DFT results

Nb5Mo3 (space group P4/mmm) by MACE-MPA-0 (machine-learned potential) → minimum optical phonon frequency ω_min at the Γ point (imaginary modes negative) 47.86 cm-1
AlTaO4 (space group Pbcn), interstitial Al, in the growth that favours it most by r2SCAN with HSE06 band edges (remark: further charges may be stable) → defect formation energy E^f for a mid-gap Fermi level -2.29 eV
Al2Ga3P3Se3 (space group Pm) by optB88-vdW → directionally averaged hole effective mass (harmonic mean) 0.730 m₀
Cd2FeI6 (space group C2/m) by r2SCAN+U+rVV10 → maximum local spin magnetic moment μ_spin within a sphere 3.67 μ_B
RbCdAuS2 (space group P2/c) by r2SCAN+rVV10 → effective mass of electrons 0.42 m₀
Rb2Ni(SO4)2·6H2O (space group P2_1/c) by r2SCAN+U → elastic constant C11 41.3 GPa, elastic constant C12 21.6 GPa, elastic constant C13 24.5 GPa, elastic constant C22 49.2 GPa, elastic constant C23 15.4 GPa, elastic constant C33 44.6 GPa
C16 Zr2Ni by revTPSS → unit-cell parameter a 6.445 angstrom, unit cell dimension c 5.165 angstrom [measured: a = 6.487, c = 5.266 Å (diffraction)]
Pd5Cu2Sn (space group I4/mmm) by r²SCAN → distance between the nearest palladium and copper atoms 2.69 angstrom, distance between nearest palladium atoms 2.69 angstrom, distance between the nearest palladium and tin atoms 2.69 angstrom